Computed values

At the DFT (r2SCAN) level, Zr5RuSb2 (space group I4/mcm) shows a ⟨ε2^inter⟩ (800–2500 nm) of 37. At the DFT (r2SCAN) level, BaHo2PdO5 (space group P4/mbm) (at 300 K) shows a median free path of the heat carriers of 10 nm, a median group velocity vg of the heat carriers of 2.5 km/s and a median relaxation time of heat-carrying phonons of 4.4 ps. According to r²SCAN + spin-orbit coupling, hole carriers in diarsenic pentasulfide (As2S5) (space group No. 15) has a Seebeck coefficient S at T = 600 K and doping concentration 1e+18 cm⁻³ of 702 μV K⁻¹, a Seebeck coefficient S at T = 600 K and doping concentration 1e+19 cm⁻³ of 503 μV K⁻¹, a Seebeck coefficient S at T = 600 K and doping concentration 1e+20 cm⁻³ of 307 μV K⁻¹ and a Seebeck coefficient S at T = 600 K and doping concentration 1e+21 cm⁻³ of 128 μV K⁻¹. At the mBEEF level, palladium monogermanide (PdGe) (space group No. 194) shows a formation enthalpy of -0.48 eV/atom. At the r²SCAN+rVV10 level, a-Ag–As–S (11 at.% Ag, 31 at.% As and 58 at.% S) (remark: a learned potential made the glass; this method failed its lab check; its conductivities tend to be low) shows a thermal conductivity (Allen-Feldman, 600 K) of 0.204 W/(m·K). At the DFT (r2SCAN) level, alumotantite (aluminum orthotantalate) shows a mean atomic volume of 10.0 Å^3/atom. In the lab, AlTaO4 (Pbcn) shows a volume of 10.06 Å³/atom (diffraction). According to DFT (r2SCAN), Rb2Bi(IO3)5 (space group Aem2) has an effective mass of electrons of 2.00 m_e. At the r²SCAN+rVV10 level, Ba2AuAl (space group No. 160) shows an electronic density of states at the Fermi level N(EF) of 0.68 per eV per atom. According to DFT (r2SCAN), Sc2Zr (space group No. 15) (remark: metallic, and in good metals electrons carry most of the heat) has a bulk modulus divided by modulus of rigidity of 1.79, a vl of 5.28 km/s, a transverse acoustic velocity of 2.98 km/s, an average sound velocity of 3.32 km/s, a θD of 342 K and a minimum lattice thermal conductivity κ_min of 0.75 W/(m·K). According to DFT (r2SCAN), CaCuP (space group No. 187) has an elastic shear modulus of 51.8 GPa, a tensile modulus of 128 GPa, a Poisson ratio (ν) of 0.24, a ρ of 4.02 g/cc, a bulk modulus under hydrostatic loading of 78.5 GPa and an AU of 0.43. At the DFT (r2SCAN) level, the ordered Mg0.75Cd0.25Se (100) surface (space group No. 31) shows a surface formation energy of 0.46 J m-2. At the r²SCAN+rVV10 with HSE06 band edges level, F-43m GaSb(110) on Cmcm BaPdS2(110), fit 2 shows a ΔEv (film relative to the substrate) of 0.881 eV and a ΔEc (film relative to the substrate) of 0.294 eV. According to hybrid DFT (HSE06), V2Ni4Al3Ga3 (space group No. 139) has a DOS within ~0.4 eV of EF of 0.353 states/eV per atom. At the DFT (r2SCAN) level, gamma-Nb4N3 (space group I4/mmm) shows a ρ of 8.25 g/cc, an energy relative to the most stable decomposition products of 79 meV per atom, a cohesive energy of 6.85 eV/atom and an electronic density of states at the Fermi level N(EF) of 0.35 per eV per atom. Experimentally, NbN0.75 (alloy, γ, I4/mmm) has a density of 8.32 g/cm³ (pycnometric). At the DFT (r2SCAN) level, the ω-zirconium (10-11) surface (space group No. 191) shows a surface formation energy of 1.82 J m-2. In the lab, Zr (α (hcp), P63/mmc) shows a mean surface energy of 1.9 J/m². According to r²SCAN+D3, Sc3CrO6 (space group R-3) (remark: the highest of several in any direction; with HSE06's ε∞) has a longitudinal-optical (LO) phonon frequency at the Brillouin zone center of 764 cm-1. According to r²SCAN + spin-orbit coupling, TlDyS2 (space group No. 166) has an intrinsic a-axis conductivity normalised by the relaxation time τ at 900 K of 0.00022 ×10¹⁸ per Ω m s and an intrinsic electrical conductivity in the c direction divided by the relaxation time at 900 K of 0.00049 ×10¹⁸ per Ω m s. At the DFT (r2SCAN) level, normal spinel magnesium orthostannate (temperature: 300) shows a phonon thermal conductivity κph in the direction where it is highest, from the Boltzmann equation with r2SCAN at 300 K of 27.70 W/(m·K), an average lattice thermal conductivity κL at 300 K without isotope scattering (Boltzmann transport equation, r2SCAN) of 29.01 W/(m·K), a relative weight of four-phonon processes in the scattering of heat-conducting phonons at 300 K (r2SCAN Boltzmann transport) of 2.8 %, a mean free path above which phonons carry half of the heat at 300 K (Boltzmann transport, r²SCAN) of 140.6 nm, a κL along a at 300 K (BTE, r2SCAN) of 27.70 W/(m·K) and a BTE-calculated b-direction phonon thermal conductivity κph at 300 K in r2SCAN of 27.70 W/(m·K). At the DFT (r2SCAN) level, the (110) surface of Ti8C3N2 (space group C2/m) (5.1 Å film) shows a surface formation energy of 2.51 J m-2. At the DFT (r2SCAN) level, CrAu8 (space group No. 139) shows a magnetic moment at the Cr site of 3.85 Bohr magnetons. At the DFT (r2SCAN) level, the (111) surface of Mg2Ge3O8 (space group C2/m) (ending in O over GeO) shows a shift of the outer O atoms toward the vacuum, relative to the slab midplane of -0.05 Å. At the hybrid DFT (HSE06) level, Cl on O's site in MgGa2O4 (space group P4122) (site 8d at 0.01 0.26 0.75) (remark: further charges may be stable) shows a (+/0) charge transition level above the VBM of 4.71 eV and a (+/0) charge transition level below the CBM of 0.04 eV. According to DFT (r2SCAN), BaLaZnNbO6 (space group No. 1) has a highest longitudinal piezoelectric constant e of 1.96 C/m², a maximum longitudinal piezoelectric coefficient d33* of 15.7 pC/N, a highest piezoelectric d constant for shear deformation of 17.2 pC/N, an absolute value of the hydrostatic piezoelectric charge coefficient of 8.3 pC/N, a highest longitudinal piezoelectric coefficient g of 41.0 mV m/N and a maximum piezoelectric coupling k² for the thickness mode of 5.3 %. At the DFT (r2SCAN) level, Zr3TaC4 (space group No. 221) shows an average Bader charge of Zr of 2.01 e, an average Bader charge of Ta of 1.98 e and an average Bader charge of C of -2.00 e. According to DFT (r2SCAN), Sc5Ge2 (space group C2/c) has a log-log slope of magnetic moment versus volume of 1.56 and a bulk modulus under hydrostatic loading of 73.5 GPa. At the DFT (r2SCAN) level, monoclinic neodymium aluminium borate (space group No. 15) shows a Nd RMS displacement per axis at 0 K of 0.033 Å, an Al RMS displacement per axis at 0 K of 0.042 Å, a B RMS displacement per axis at 0 K of 0.049 Å and an O RMS displacement per axis at 0 K of 0.052 Å. According to r²SCAN + spin-orbit coupling, monoclinic digallium trisulfide has a spin-orbit-induced spin splitting in the valence band of 2 meV and a magnitude of the conduction-band spin splitting of 0.00 meV. According to DFT (r2SCAN), Ag in dilute solid solution in Ta3Ge (space group No. 82) (remark: it replaces Ta) has a dissolution enthalpy under solute-saturated conditions of 1.52 eV and a solute-induced volume change of 0.2 Å³ per solute atom. According to r²SCAN's bands fitted to HSE06's (without spin-orbit coupling), HgBeSe2 (space group No. 122) (temperature: 600, bands: hse06, carriers: holes, doping: 19) has an Eg (HSE06) of the input bands of 1.86 eV. According to DFT (r2SCAN), PdCuGa2 (space group No. 123) has an average Bader charge of Pd of -0.58 e, an average Bader charge of Cu of -0.12 e and an average Bader charge of Ga of 0.35 e. At the r²SCAN with HSE06 band edges level, hydrogen in an interstitial position (H(i)) in barium metaniobate (BaNb2O6) (space group No. 55) shows a (+/-) charge transition level above the VBM of 3.73 eV and a (+/-) charge transition level below the CBM of 0.35 eV. According to DFT (r2SCAN), YRuIr2B (space group No. 123) has a bulk modulus B0 of 229 GPa.